| formula | space group | case | method | remark | result | observed |
|---|---|---|---|---|---|---|
| WPo3O9 | P63 | - | r2SCAN, of the electrons alone, at long wavelengths | - | birefringence 0.071; refractive index 2.584 | - |
| trigonal Sn3STe2 | P-3m1, No. 164 | - | DFT-PBEsol | - | shear modulus (Hill average) 30.18 GPa; Young's modulus (Hill average) 75.64 GPa; elastic constant C11 90.40 GPa; elastic constant C12 26.62 GPa; elastic constant C13 39.09 GPa; elastic constant C33 69.94 GPa | - |
| SrPd2Ge2 | I4/mmm | - | DFT-PBEsol | - | elastic constant C33 120.2 GPa; elastic constant C44 40.73 GPa; Poisson's ratio (Hill average) 0.325; longitudinal speed of sound in a polycrystal 4.155 km/s; transverse speed of sound in a polycrystal 2.114 km/s; elastic Debye temperature 262.2 K | - |
| orthorhombic Na2CuP | Cmcm, No. 63 | - | optB86b-vdW | - | formation energy -0.39 eV/atom | - |
| cubic InTe | Fm-3m, No. 225 | - | DFT-PBEsol | - | logarithmic mean energy of the phonons that couple 8.4 meV; London penetration depth without defects 37 nm; coherence length without defects 561 nm; spread of the superconducting gap over the Fermi surface 29 %; product of λ and the phonons' mean square energy 61 meV² | - |
| LiMgPd2 | Fm-3m | - | DFT-PBEsol | - | phonon-limited resistivity at 300 K along the best direction 3.09 μΩ cm; ratio of the highest to the lowest resistivity by direction 1.00; phonon-limited resistivity at 77 K by Ziman's formula 0.53 μΩ cm; rise of the phonon-limited resistivity with temperature at 300 K 0.37 % per K; Drude lifetime of the electrons at 300 K 37.6 fs; plasma energy in PBEsol 6.48 eV | - |
| orthorhombic NiSeCl | Pmmn, No. 59 | - | r2SCAN+rVV10 | - | density 5.00 g/cm³; energy above competing phases 117 meV/atom; cohesive energy 3.60 eV/atom; states at Fermi level 0.32 per eV per atom | - |
| zinc-blende ZnS | F-43m | -1.5% biaxial strain in the (001) plane | DFT-PBEsol | - | lowest optical phonon at the zone centre (negative if imaginary) 284.2 cm⁻¹; mean lattice thermal conductivity at 300 K 44.00 W/(m K); lattice thermal conductivity across the c axis at 300 K 43.16 W/(m K); lattice thermal conductivity along the c axis at 300 K 45.68 W/(m K); mean lattice thermal conductivity at 300 K with a single isotope of each element 51.57 W/(m K) | ZnS (cubic, F-43m): thermal conductivity = 27 W/(m K) (single crystal, undoped); unstrained ZnS (F-43m): thermal conductivity = 27 W/(m K) (m-ZnS grade) |
| GaBP2 | P3m1 | - | DFT-PBE | doubtful: it includes the strain energy of another functional's geometry | formation energy -0.13 eV/atom | - |
| rhombohedral LiCrS2 | R3m, No. 160 | - | r2SCAN+rVV10 | - | largest atomic moment 2.75 μB; magnetisation 0.00 T; lead of parallel spins over the best other order -1 meV per magnetic atom | LiCrS2 (P-3m1): ordered moment = 2.26 μB (for Cr, by neutron scattering) |
| hexagonal Rb2Nb3Tc3Te6 | P-6, No. 174 | - | DFT-PBEsol | - | formation energy -0.56 eV/atom | - |
| hexagonal Li3P | P63/mmc, No. 194 | +1% biaxial strain parallel to (11-20) | DFT-PBEsol | - | strain normal to the (11-20) plane -0.261 % | - |
| orthorhombic BiOAt | Pnma, No. 62 | - | r2SCAN+rVV10 | - | formation energy -0.90 eV/atom | - |
| YSb | P63/mmc | - | r2SCAN+rVV10 | - | density 4.79 g/cm³; energy above competing phases 286 meV/atom; cohesive energy 4.69 eV/atom; states at Fermi level 0.04 per eV per atom | YSb (Fm-3m): density = 5.97 g/cm³ (298 K), cohesive energy = 911 kJ/mol, or 4.72 eV per atom (heats of formation) |
| tetragonal BaPr2MnS5 | I4/mcm, No. 140 | - | DFT-PBE | - | volume 24.1 Å³/atom | volume = 23.84 Å³/atom (diffraction) |
| Mn9Se8Br2 | P2 | - | r2SCAN+rVV10 | - | density 4.43 g/cm³; energy above competing phases 75 meV/atom; cohesive energy 3.83 eV/atom | - |
| zinc-blende CdSe | F-43m | - | DFT-HSE06 | - | theoretical smallest direct gap 1.567 eV | band gap = 1.7 eV (zincblende, 300 K) |
| tetragonal Zn2SSe | P-4m2, No. 115 | +4.5% biaxial strain parallel to (001) | r2SCAN+D3(BJ) | - | energy relative to the unstrained cell 20.93 meV/atom; mean in-plane stress, positive in tension 3.491 GPa | - |
| Co2Si3 | P-4c2 | - | DFT (LDA) | - | formation energy -0.46 eV/atom | - |
| tetragonal ZrTiN2 | P4/nmm, No. 129 | 2:2 superlattice | DFT-PBEsol | - | volume 10.7 Å³/atom | - |
| orthorhombic NaCuTiS3 | Pnma, No. 62 | - | DFT-r2SCAN | - | formation energy -1.25 eV/atom | - |
| Na3BF6 | Fm-3m | - | r2SCAN, of the electrons alone, at long wavelengths | - | birefringence 0.000; refractive index 1.392 | - |
| orthorhombic Li8UP | Cmcm, No. 63 | - | DFT-r2SCAN | - | density 2.52 g/cm³; energy above competing phases 119 meV/atom; cohesive energy 2.35 eV/atom; states at Fermi level 0.52 per eV per atom | - |
| orthorhombic Na3AlP2 | Ibam, No. 72 | - | vdW-DF3-opt2 | - | formation energy -0.54 eV/atom | - |